Simulation summary

According to HSE03, Ta5Cr in P-3m1 has an average volume per atom of 17.1 Å³ per atom. At the HSE06 level, tetragonal SnGe2C4Si in #82 shows an average volume per atom of 12.3 Å³ per atom. At the r2SCAN level, BiZr2O2 in I4/mmm shows an average volume per atom of 16.3 Å³ per atom. According to PBEsol, orthorhombic Mg2HgO3 in #47 has an average volume per atom of 11.4 Å³ per atom. According to r2SCAN, trigonal Rb3Cu2ZnF9 in #164 has an average volume per atom of 13.6 Å³ per atom. At the r2SCAN level, V2WCr in P4/mmm shows an average volume per atom of 13.6 Å³ per atom. According to r2SCAN+D4, monoclinic C18H10Cl2O2Se2 in #14 has an average volume per atom of 11.5 Å³ per atom. At the r2SCAN level, Y4RuNi3 in I4/mmm shows an average volume per atom of 19.2 Å³ per atom. According to r2SCAN+rVV10, orthorhombic BaCd2S3 in #36 has an average volume per atom of 29.3 Å³ per atom. At the PBEsol level, monoclinic Sr2PdI in #11 shows an average volume per atom of 32.3 Å³ per atom. At the r2SCAN level, orthorhombic Ca3La3Pt4 in #38 shows an average volume per atom of 26.2 Å³ per atom. According to r2SCAN+rVV10, triclinic C14H20ClIrN2S in #2 has an average volume per atom of 9.1 Å³ per atom. At the SG4 level, tetragonal Y4Bi3PS4 in #121 shows an average volume per atom of 23.0 Å³ per atom. According to r2SCAN+rVV10, InAsSe3 in P21/m has an average volume per atom of 24.6 Å³ per atom. At the PET-MAD-S 1.6+D3(BJ) (machine-learned potential) level, orthorhombic Fr4AuBr3 in #65 (remark: doubtful: it relaxed to a cell whose proportions differ from the given one's by over 8%) shows an average volume per atom of 48.0 Å³ per atom. According to r2SCAN, orthorhombic RbAlF4 (rubidium tetrafluoroaluminate) in #59 has an average volume per atom of 13.6 Å³ per atom. In experiments on it, the volume is 13.51 Å³/atom (diffraction).